First-principles data

trigonal CsTlUCl6 in P-31c / r2SCAN+U / μ_U: 1.89 μ_B
Y4Bi3Te3 in P4mm / r2SCAN+rVV10 / shear elastic modulus: 32 GPa / Young's modulus (Y): 79 GPa
monoclinic PtP2S6 in C2, O(S) center, Wyckoff 4c, x = 0.24, y = -0.0, z = 0.76, in the chemical potential limit that most favors the defect / r2SCAN+rVV10 with HSE06 band edges / formation energy (E_F = E_g/2): 1.12 eV
tetragonal Li2BeSiTe4 in I-4 / PBEsol (remark: without LO-TO splitting) / maximum zone-center phonon frequency (no LO-TO splitting): 456 cm^-1
monoclinic C8H10I2 in C2/c / r2SCAN+rVV10 / volume: 12.2 Å^3/atom [experiment: volume 13.17 Å³/atom (293 K, diffraction)]
hexagonal Sc5P3 in P6_3/mcm / r2SCAN+rVV10 / bulk modulus K: 107 GPa
orthorhombic Sr2PdO4 in Pbam / r²SCAN / average partial charge on strontium by Bader partitioning: 1.57 e / average partial charge on palladium by Bader partitioning: 1.40 e / average partial charge on oxygen by Bader partitioning: -1.14 e
Y3Pd4 in R-3 / r²SCAN / spectral width of the indefinite-permittivity range: 0.00 eV / mean interband ε″ (800–2500 nm): 42
Ag2Ta4O11 in R-3c, Sm on Ag's site, in equilibrium with the phases into which the crystal would decompose / r2SCAN with HSE06 band edges (remark: further charges may be stable) / defect formation energy ΔH_D,q (q = +2, E_F = E_V): -2.88 eV / defect formation energy ΔH_D,q (q = +1, E_F = E_V): 1.24 eV / defect formation energy ΔH_D,q (q = 0, E_F = E_V): 5.37 eV
triclinic C16H10ZnN4O2 in P-1, [100] axis strained by +2.4%, remaining dimensions unchanged / rVV10 (remark: doubtful) / hole eff. mass (directional harmonic avg.): 2.861 m_e
monoclinic TlRe3Br10 in C2/m / r2SCAN+rVV10 / E_hull: 7 meV atom⁻¹ / cohesive energy E_c: 3.46 eV atom⁻¹ / mass per unit volume: 6.55 g/cm3 / ΔH_f (incl. SOC): -0.491 eV atom⁻¹
tetragonal Y2RhIr in P4/mmm / r²SCAN / saturation magnetisation μ_0M_s: 0.022 T / Fermi-level spin polarization: 8 %
In1.792Sc0.208O3 in Ia-3, random alloy / HSE06 / computed E_gap with SO coupling: 3.05 eV
monoclinic calcium carbonate in C2 / DD-r2SCANH / bandgap difference (lowest direct − fundamental, DD-r2SCANH): 0.04 eV
Ba2CaBi2 in Cmc21, Bi vacancy, site 4a at 0 0.18 0.74 / r2SCAN+rVV10 with HSE06 band edges / zero-phonon line for electron capture in charge state +2: 0.84 eV / E_rel (e⁻ capture at q = +2): 0.22 eV / average vibrational quantum for electron capture by a centre of charge +2: 13 meV / lower-bound Huang-Rhys factor for capture of an electron by the defect with charge +2: 16.9 / classical activation energy for non-radiative electron capture by a centre of charge +2: 0.43 eV / vertical emission energy for radiative electron capture by the +2 state: 0.62 eV
hexagonal CeHTe in P-6m2 / r²SCAN / occupied Te 5s band centre relative to the VBM: -11.03 eV / n(Te 5p) per atom summed over filled states: 4.4 / occupied Te 5p band centre relative to the VBM: -2.58 eV